First-principles data

According to HSE06 hybrid DFT, triclinic CuNi9O10 (P-1) has a calculated band gap of 2.82 eV.
According to r²SCAN+rVV10 shifted to the HSE06 gap, Cs3K2P4 (C2/m) has a calculated E_onset − E_g of 0.30 eV, an optical absorption edge at 10 μm⁻¹ (direct transitions only) of 0.90 eV, a coefficient of direct absorption for 589 nm light of 5.4 per μm and an ideal solar cell efficiency η (thickness L = 0.5 μm, direct absorption) of 15.5 %.
According to HISS, tetragonal LiY2AuO2Te2 (P-4m2) (+2.4% uniaxial strain along [100]) has a V/N of 19.9 A^3/atom.
At the r2SCAN meta-GGA level, hexagonal AuGa (P-6m2) shows a V/N of 19.0 A^3/atom. Experiment gives AuGa (Pnma) a volume of 17.14 Å³/atom (diffraction).
At the r²SCAN+rVV10 shifted to the HSE06 gap level, triclinic C16H36I8N4O4Pb3 (P-1) shows an optical absorption edge at 1 μm⁻¹ (direct transitions only) of 3.92 eV, a calculated E_onset − E_g of 0.07 eV, an optical absorption edge at 10 μm⁻¹ (direct transitions only) of 4.19 eV, a coefficient of direct absorption for 589 nm light of 0.00 per μm and an ideal solar cell efficiency η (thickness L = 0.5 μm, direct absorption) of 0.1 %.
According to PBEsol+DMFT, cubic BaSrScRuO6 (F-43m) (remark: not the ground state) has a maximum dynamically screened moment of a d shell in the paramagnetic state of 2.321 Bohr magnetons and a highest instantaneous on-site magnetic moment of the d electrons of 2.643 Bohr magnetons.
According to r²SCAN + spin-orbit coupling, orthorhombic C10H8Br2CdN2 (Pban) has a valence-band spin splitting of 0.00 meV, a spin-splitting coefficient α_VB of 0.00 eV Å, a magnitude of the conduction-band spin splitting of 0.00 meV and a linear spin-splitting coefficient of the conduction band of 0.00 eV Å.
According to DFT (PBEsol), rhombohedral Cs3Li3As2 (R-3m) (remark: without LO-TO splitting) has a highest phonon wavenumber at q = 0 (without LO–TO splitting) of 484 cm-1.
According to r2SCAN meta-GGA, orthorhombic Sr10Al4Si6O (Immm) has a modulus of the oxygen nuclear quadrupole coupling e²Qq/h of 2.75 MHz and a position of the highest-frequency peak in the oxygen NQR spectrum of 0.764 MHz.
At the r²SCAN with HSE06's shift level, Ge38Se24Te23As15 glass (remark: a learned potential made the glass; this method failed a lab check: Tauc gap, between like materials) shows a calculated optical band gap (Tauc) of 0.679 eV.
At the r2SCAN meta-GGA level, monoclinic SnP4O12 (C2/c) shows a calculated band gap of 3.84 eV.
According to r²SCAN with HSE06 band edges, a La atom occupying an Al lattice site (La(Al)) in YAG garnet (site 16a at 0 0 0) (remark: further charges may be stable) has a (1+/0) donor level above the valence band of 0.96 eV and a donor ionization energy (1+/0) of 5.30 eV.
At the HISS level, an atomically thin sheet of rhombohedral yttrium bromide (R-3) (1 layer) (remark: doubtful) shows a hole effective mass (harmonic mean over directions) of 1.336 mₑ.
At the PET-OMat-S (machine-learned potential) level, rhombohedral Hf2Cu3Ga (R-3m) shows a lowest optical-branch frequency at the BZ center (negative for an imaginary mode) of 84.22 cm-1.
According to r²SCAN with HSE06 band edges, a P atom occupying a Si lattice site (P(Si)) in melilite-type barium magnesium disilicate (remark: further charges may be stable) has a (1+/1−) transition level above the valence band of 5.23 eV and a (1+/1−) transition level below the conduction band of 1.04 eV.
At the r2SCAN meta-GGA level, orthorhombic ScCuP2 (Fmm2) shows a formation energy of -0.87 eV atom⁻¹.